Calculated properties

According to r²SCAN, Zn2MoSiN4 [Pc] has a theoretical least direct gap of 0.99 eV.
At the HSE level, BaSrZnS3 [Pnma] shows a theoretical least direct gap of 3.15 eV and a theoretical band gap with spin-orbit coupling of 3.13 eV.
According to HSE, NaCrSe2 [R-3m] has a theoretical least direct gap of 2.07 eV.
At the HSE level, K3PaSe4 [Cmmm] shows a theoretical least direct gap of 2.48 eV, a theoretical band gap with spin-orbit coupling of 2.01 eV and a theoretical least direct gap with spin-orbit coupling of 2.30 eV.
At the r2SCAN+rVV10 level, RbBiZnTe3 [P21/m] shows a theoretical least direct gap of 1.81 eV and a theoretical band gap with spin-orbit coupling of 0.95 eV.
According to HSE, CsCmPo2 [R-3m] has a theoretical least direct gap of 1.84 eV.
According to HSE, Lu2O2S [P-3m1] has a theoretical least direct gap of 4.24 eV and a theoretical band gap with spin-orbit coupling of 4.12 eV. In the lab, it shows an optical gap of 4.48 eV (at an unstated temperature, by diffuse reflectance, on a powder) and a band gap of 4.48 eV (powder, diffuse reflectance).
According to HSE, Na3FeRh2O6 [C2/m] has a theoretical least direct gap of 3.01 eV.
According to HSE, Cu2ZnSiTe2S2 [C2] has a theoretical least direct gap of 1.78 eV.
According to HSE, NaGe3N4 [Pbca] has a theoretical least direct gap of 3.72 eV.
At the HSE level, LiSiSe2 [P2/c] shows a theoretical least direct gap of 2.62 eV and a theoretical band gap with spin-orbit coupling of 2.59 eV.
According to HSE, LiCoRuF6 [P-31c] has a theoretical least direct gap of 2.65 eV.
At the r2SCAN+U level, CsMnHP3O10 [C2] shows a theoretical least direct gap of 1.54 eV.
At the r2SCAN+rVV10 level, Rb5Cr2S6 [C2/c] shows a theoretical least direct gap of 0.23 eV.
According to HSE, RbMnBr3 [P63cm] has a theoretical least direct gap of 4.74 eV.
At the HSE level, La2AsH3 [C2/m] shows a theoretical least direct gap of 1.74 eV and a theoretical band gap with spin-orbit coupling of 1.42 eV.
At the HSE level, CaLaCrTiO6 [Pc] shows a theoretical least direct gap of 3.85 eV.
At the r2SCAN+rVV10 level, KIBr [I4/mmm] shows a theoretical least direct gap of 2.02 eV and a theoretical band gap with spin-orbit coupling of 1.73 eV.
At the PBE0 level, KOsF6 [R-3] shows a theoretical least direct gap of 4.64 eV, a density of 4.42 g/cm³ and an energy above competing phases of -158 meV/atom.
According to HSE, Ba2CuSeO6 [I4/mmm] has a theoretical least direct gap of 2.11 eV, a density of 6.70 g/cm³ and an energy above competing phases of 152 meV/atom.
According to HSE, AlPO4 [I41/a] has a theoretical least direct gap of 7.57 eV.
According to r²SCAN, BaGa2Si2O8 [P21/c] has a theoretical least direct gap of 4.88 eV.
At the HSE level, MgZn3O4 [Pmn21] shows a theoretical least direct gap of 3.21 eV and a theoretical band gap with spin-orbit coupling of 3.20 eV. As measured, Mg0.25Zn0.75O (alloy, wurtzite, P63mc) has a band gap of 3.8 eV (film, 300 K, optical absorption). As measured, MgZn3O4 (alloy, P63mc) has a band gap of 3.83 eV (film, optical absorption).
According to HSE, CsCu2OsCl8 [C2/m] has a theoretical least direct gap of 0.61 eV.